ordered Sc0.5Al0.5N [P3m1, #156], under biaxial strain of +0.8% in the (0001) plane by PBEsol on HSE06 bands+SOC → isotropic average of the electron mobility at T = 300 K 314.3 cm² V⁻¹ s⁻¹, μn (∥ strain plane, avg., 300 K) 393.5 cm² V⁻¹ s⁻¹, electron mobility perpendicular to the strained plane at 300 K 155.7 cm² V⁻¹ s⁻¹
AlBP2 [P-4m2, #115], ε_[100] = -2%, uniaxial by PBEsol on HSE06 bands+SOC (remark: doubtful) → isotropic average of the electron mobility at T = 300 K 233.9 cm² V⁻¹ s⁻¹, μe along the stress axis at 300 K 167.9 cm² V⁻¹ s⁻¹, electron mobility μe at 300 K averaged over directions normal to the stress axis 267.0 cm² V⁻¹ s⁻¹, p-type carrier mobility at 300 K (orientational average) 447.8 cm² V⁻¹ s⁻¹, μp (∥ stress, 300 K) 933.2 cm² V⁻¹ s⁻¹, average μh normal to the stress axis at 300 K 205.2 cm² V⁻¹ s⁻¹
wurtzite carborundum, under biaxial strain of +0.8% in the (11-20) plane by PBEsol on HSE06 bands+SOC → isotropic average of the electron mobility at T = 300 K 1596 cm² V⁻¹ s⁻¹, μn (∥ strain plane, avg., 300 K) 1745 cm² V⁻¹ s⁻¹, electron mobility perpendicular to the strained plane at 300 K 1298 cm² V⁻¹ s⁻¹, p-type carrier mobility at 300 K (orientational average) 264.7 cm² V⁻¹ s⁻¹, average hole mobility in the strained plane at 300 K 135.5 cm² V⁻¹ s⁻¹, μp normal to the strained plane at 300 K 523.2 cm² V⁻¹ s⁻¹ [measured: SiC (4H): hole mobility 120 cm²/(V s) (298 K, low field, doping below 1e15 cm-3); unstrained SiC (phase not stated): electron mobility 1000 cm²/(V s)]
zinc-blende boron monophosphide, ε_[111] = +1.5%, uniaxial by PBEsol on HSE06 bands+SOC → isotropic average of the electron mobility at T = 300 K 1145 cm² V⁻¹ s⁻¹, μe along the stress axis at 300 K 1309 cm² V⁻¹ s⁻¹, electron mobility μe at 300 K averaged over directions normal to the stress axis 1063 cm² V⁻¹ s⁻¹, p-type carrier mobility at 300 K (orientational average) 1573 cm² V⁻¹ s⁻¹, μp (∥ stress, 300 K) 738.1 cm² V⁻¹ s⁻¹, average μh normal to the stress axis at 300 K 1990 cm² V⁻¹ s⁻¹ [measured: unstrained BP (sphalerite, low-temperature, F-43m): hole mobility 70 cm²/(V s) (298 K); unstrained BP (zincblende, F-43m): electron mobility 40 cm²/(V s) (300 K, approximate)]
zinc-blende GaP [F-43m], +1.6% biaxial strain in the (001) plane by PBEsol on HSE06 bands+SOC → isotropic average of the electron mobility at T = 300 K 472.2 cm² V⁻¹ s⁻¹, μn (∥ strain plane, avg., 300 K) 629.3 cm² V⁻¹ s⁻¹, electron mobility perpendicular to the strained plane at 300 K 158.0 cm² V⁻¹ s⁻¹, p-type carrier mobility at 300 K (orientational average) 510.8 cm² V⁻¹ s⁻¹, average hole mobility in the strained plane at 300 K 420.8 cm² V⁻¹ s⁻¹, μp normal to the strained plane at 300 K 690.7 cm² V⁻¹ s⁻¹ [measured: unstrained GaP (F-43m): electron mobility 190 cm²/(V s) (300 K, Hall mobility, highest experimental value), hole mobility 150 cm²/(V s) (298 K)]
GaBP2 [R3m], +5.4% shear strain between [0001] and [1-100] by PBEsol on HSE06 bands+SOC → isotropic average of the electron mobility at T = 300 K 451.0 cm² V⁻¹ s⁻¹, p-type carrier mobility at 300 K (orientational average) 524.8 cm² V⁻¹ s⁻¹
ordered AlP0.5As0.5 [P-4m2, #115], under biaxial strain of +1.5% in the (001) plane by PBEsol on HSE06 bands+SOC (remark: doubtful) → isotropic average of the electron mobility at T = 300 K 574.9 cm² V⁻¹ s⁻¹, μn (∥ strain plane, avg., 300 K) 483.5 cm² V⁻¹ s⁻¹, electron mobility perpendicular to the strained plane at 300 K 757.8 cm² V⁻¹ s⁻¹, p-type carrier mobility at 300 K (orientational average) 200.2 cm² V⁻¹ s⁻¹, μp normal to the strained plane at 300 K 247.8 cm² V⁻¹ s⁻¹
GaBNP [P3m1, #156], under biaxial strain of +1.5% in the (0001) plane by PBEsol on HSE06 bands+SOC → isotropic average of the electron mobility at T = 300 K 932.3 cm² V⁻¹ s⁻¹, μn (∥ strain plane, avg., 300 K) 827.6 cm² V⁻¹ s⁻¹, electron mobility perpendicular to the strained plane at 300 K 1142 cm² V⁻¹ s⁻¹, p-type carrier mobility at 300 K (orientational average) 187.1 cm² V⁻¹ s⁻¹, average hole mobility in the strained plane at 300 K 243.0 cm² V⁻¹ s⁻¹, μp normal to the strained plane at 300 K 75.37 cm² V⁻¹ s⁻¹
zinc-blende GaAs [F-43m], -1.2% biaxial strain in the (001) plane by PBEsol on HSE06 bands+SOC → isotropic average of the electron mobility at T = 300 K 8686 cm² V⁻¹ s⁻¹, μn (∥ strain plane, avg., 300 K) 8772 cm² V⁻¹ s⁻¹, electron mobility perpendicular to the strained plane at 300 K 8512 cm² V⁻¹ s⁻¹, p-type carrier mobility at 300 K (orientational average) 631.5 cm² V⁻¹ s⁻¹, average hole mobility in the strained plane at 300 K 717.5 cm² V⁻¹ s⁻¹, μp normal to the strained plane at 300 K 459.5 cm² V⁻¹ s⁻¹ [measured: unstrained GaAs (F-43m): hole mobility 450 cm²/(V s) (295 K, Hall mobility); unstrained GaAs (zinc blende, F-43m): electron mobility 0.85 m²/(V s), or 8500 cm²/(V s) (298 K)]
AlBN2 [P-4m2, #115], under biaxial strain of +4.5% in the (001) plane by PBEsol on HSE06 bands+SOC → isotropic average of the electron mobility at T = 300 K 340.0 cm² V⁻¹ s⁻¹, μn (∥ strain plane, avg., 300 K) 387.5 cm² V⁻¹ s⁻¹, electron mobility perpendicular to the strained plane at 300 K 245.2 cm² V⁻¹ s⁻¹
ordered Ga0.5Al0.5N [R3m, #160] by PBEsol on HSE06 bands+SOC → isotropic average of the electron mobility at T = 300 K 1312 cm² V⁻¹ s⁻¹, basal-plane electron mobility at 300 K 1301 cm² V⁻¹ s⁻¹, electron mobility parallel to c at 300 K 1332 cm² V⁻¹ s⁻¹, p-type carrier mobility at 300 K (orientational average) 60.94 cm² V⁻¹ s⁻¹, in-plane (ab) hole mobility at 300 K 83.47 cm² V⁻¹ s⁻¹, mobility of holes in the c direction at 300 K 15.88 cm² V⁻¹ s⁻¹ [measured: Ga0.5Al0.5N (alloy, P63mc): electron mobility 33.6 cm²/(V s) (film, doped, 1.4e+18 carriers per cm³, 295 K, Hall mobility, van der Pauw Hall effect), electron mobility 74 cm²/(V s) (film, 4.4e+18 carriers per cm³, n-type, Si-In co-doped); Ga0.5Al0.5N (alloy, wurtzite, P63mc): hole mobility 2.7 cm²/(V s) (film, 2.2e+17 carriers per cm³, p-type, Mg-doped, on AlN/sapphire template)]
ScInN2 [P3m1], -1% biaxial strain in the (0001) plane by PBEsol on HSE06 bands+SOC → isotropic average of the electron mobility at T = 300 K 653.9 cm² V⁻¹ s⁻¹, μn (∥ strain plane, avg., 300 K) 789.7 cm² V⁻¹ s⁻¹, electron mobility perpendicular to the strained plane at 300 K 382.3 cm² V⁻¹ s⁻¹, p-type carrier mobility at 300 K (orientational average) 20.12 cm² V⁻¹ s⁻¹, average hole mobility in the strained plane at 300 K 30.07 cm² V⁻¹ s⁻¹
GaAlP2 [P3m1], +1% biaxial strain in the (0001) plane by PBEsol on HSE06 bands+SOC → isotropic average of the electron mobility at T = 300 K 322.9 cm² V⁻¹ s⁻¹, μn (∥ strain plane, avg., 300 K) 336.3 cm² V⁻¹ s⁻¹, electron mobility perpendicular to the strained plane at 300 K 296.0 cm² V⁻¹ s⁻¹, p-type carrier mobility at 300 K (orientational average) 139.9 cm² V⁻¹ s⁻¹, average hole mobility in the strained plane at 300 K 154.0 cm² V⁻¹ s⁻¹, μp normal to the strained plane at 300 K 111.6 cm² V⁻¹ s⁻¹
rock-salt BaSe [Fm-3m], at 4 GPa by PBEsol on HSE06 bands+SOC → isotropic average of the electron mobility at T = 300 K 54.20 cm² V⁻¹ s⁻¹
GeC (germanium carbide) [R-3m, #166] by PBEsol on HSE06 bands+SOC (remark: doubtful) → isotropic average of the electron mobility at T = 300 K 461.6 cm² V⁻¹ s⁻¹, electron mobility parallel to c at 300 K 603.7 cm² V⁻¹ s⁻¹, μe along the stress axis at 300 K 603.7 cm² V⁻¹ s⁻¹, p-type carrier mobility at 300 K (orientational average) 549.1 cm² V⁻¹ s⁻¹, in-plane (ab) hole mobility at 300 K 769.4 cm² V⁻¹ s⁻¹, mobility of holes in the c direction at 300 K 108.7 cm² V⁻¹ s⁻¹
alpha-aluminum trihydride, under biaxial strain of +1.5% in the (0001) plane by PBEsol on HSE06 bands+SOC → isotropic average of the electron mobility at T = 300 K 688.6 cm² V⁻¹ s⁻¹, μn (∥ strain plane, avg., 300 K) 504.7 cm² V⁻¹ s⁻¹, electron mobility perpendicular to the strained plane at 300 K 1056 cm² V⁻¹ s⁻¹
wurtzite GaN [P63mc], at 6 GPa by PBEsol on HSE06 bands+SOC → isotropic average of the electron mobility at T = 300 K 1448 cm² V⁻¹ s⁻¹, basal-plane electron mobility at 300 K 1533 cm² V⁻¹ s⁻¹, electron mobility parallel to c at 300 K 1278 cm² V⁻¹ s⁻¹, p-type carrier mobility at 300 K (orientational average) 61.80 cm² V⁻¹ s⁻¹, in-plane (ab) hole mobility at 300 K 68.65 cm² V⁻¹ s⁻¹, mobility of holes in the c direction at 300 K 48.09 cm² V⁻¹ s⁻¹ [measured: GaN (P63mc) at ambient pressure: electron mobility 1000 cm²/(V s) (bulk), electron mobility 1300 cm²/(V s) (bulk), hole mobility 0.001 m²/(V s) (298 K, low field); GaN (hexagonal, P63mc) at ambient pressure: hole mobility 10 cm²/(V s) (300 K); GaN (wurtzite, P63mc) at ambient pressure: electron mobility 1250 cm²/(V s) (bulk)]
Mg2Si (dimagnesium silicide) [Fm-3m, #225], ε_[111] = -1.6%, uniaxial by PBEsol on HSE06 bands+SOC → isotropic average of the electron mobility at T = 300 K 504.2 cm² V⁻¹ s⁻¹, μe along the stress axis at 300 K 332.8 cm² V⁻¹ s⁻¹, electron mobility μe at 300 K averaged over directions normal to the stress axis 589.9 cm² V⁻¹ s⁻¹, p-type carrier mobility at 300 K (orientational average) 224.3 cm² V⁻¹ s⁻¹, μp (∥ stress, 300 K) 481.2 cm² V⁻¹ s⁻¹, average μh normal to the stress axis at 300 K 95.81 cm² V⁻¹ s⁻¹ [measured: unstrained Mg2Si (antifluorite, Fm-3m): electron mobility 400 cm²/(V s), hole mobility 70 cm²/(V s) (298 K)]
In2AlN3 [P-3m1] by PBEsol on HSE06 bands+SOC → isotropic average of the electron mobility at T = 300 K 1335 cm² V⁻¹ s⁻¹, basal-plane electron mobility at 300 K 1289 cm² V⁻¹ s⁻¹, electron mobility parallel to c at 300 K 1426 cm² V⁻¹ s⁻¹, p-type carrier mobility at 300 K (orientational average) 71.45 cm² V⁻¹ s⁻¹, in-plane (ab) hole mobility at 300 K 52.61 cm² V⁻¹ s⁻¹, mobility of holes in the c direction at 300 K 109.2 cm² V⁻¹ s⁻¹
antifluorite dipotassium telluride, under biaxial strain of -2% in the (001) plane by PBEsol on HSE06 bands+SOC → isotropic average of the electron mobility at T = 300 K 70.83 cm² V⁻¹ s⁻¹, μn (∥ strain plane, avg., 300 K) 70.71 cm² V⁻¹ s⁻¹, electron mobility perpendicular to the strained plane at 300 K 71.08 cm² V⁻¹ s⁻¹
wurtzite ZnS [P63mc], -2% biaxial strain in the (0001) plane by PBEsol on HSE06 bands+SOC → isotropic average of the electron mobility at T = 300 K 489.8 cm² V⁻¹ s⁻¹, μn (∥ strain plane, avg., 300 K) 461.8 cm² V⁻¹ s⁻¹, electron mobility perpendicular to the strained plane at 300 K 545.6 cm² V⁻¹ s⁻¹, p-type carrier mobility at 300 K (orientational average) 49.25 cm² V⁻¹ s⁻¹, average hole mobility in the strained plane at 300 K 56.70 cm² V⁻¹ s⁻¹, μp normal to the strained plane at 300 K 34.36 cm² V⁻¹ s⁻¹ [measured: unstrained ZnS (phase not stated): electron mobility 180 cm²/(V s) (300 K, high purity), hole mobility 10 cm²/(V s) (300 K, high-purity)]
LiScS2 [R-3m, #166], ε_[1-100] = +1.5%, uniaxial by PBEsol on HSE06 bands+SOC → isotropic average of the electron mobility at T = 300 K 67.49 cm² V⁻¹ s⁻¹, μe along the stress axis at 300 K 64.73 cm² V⁻¹ s⁻¹, electron mobility μe at 300 K averaged over directions normal to the stress axis 68.87 cm² V⁻¹ s⁻¹, p-type carrier mobility at 300 K (orientational average) 29.80 cm² V⁻¹ s⁻¹, μp (∥ stress, 300 K) 19.30 cm² V⁻¹ s⁻¹, average μh normal to the stress axis at 300 K 35.05 cm² V⁻¹ s⁻¹
B3 aluminum monophosphide by PBEsol on HSE06 bands+SOC → isotropic average of the electron mobility at T = 300 K 525.2 cm² V⁻¹ s⁻¹, p-type carrier mobility at 300 K (orientational average) 96.91 cm² V⁻¹ s⁻¹ [measured: electron mobility 80 cm²/(V s) (zincblende, 300 K, high-purity)]
CsAu (caesium auride) [Pm-3m, #221], under biaxial strain of +2.4% in the (110) plane by PBEsol on HSE06 bands+SOC → isotropic average of the electron mobility at T = 300 K 140.7 cm² V⁻¹ s⁻¹, μn (∥ strain plane, avg., 300 K) 141.0 cm² V⁻¹ s⁻¹, electron mobility perpendicular to the strained plane at 300 K 140.1 cm² V⁻¹ s⁻¹, p-type carrier mobility at 300 K (orientational average) 287.6 cm² V⁻¹ s⁻¹, average hole mobility in the strained plane at 300 K 279.5 cm² V⁻¹ s⁻¹, μp normal to the strained plane at 300 K 303.8 cm² V⁻¹ s⁻¹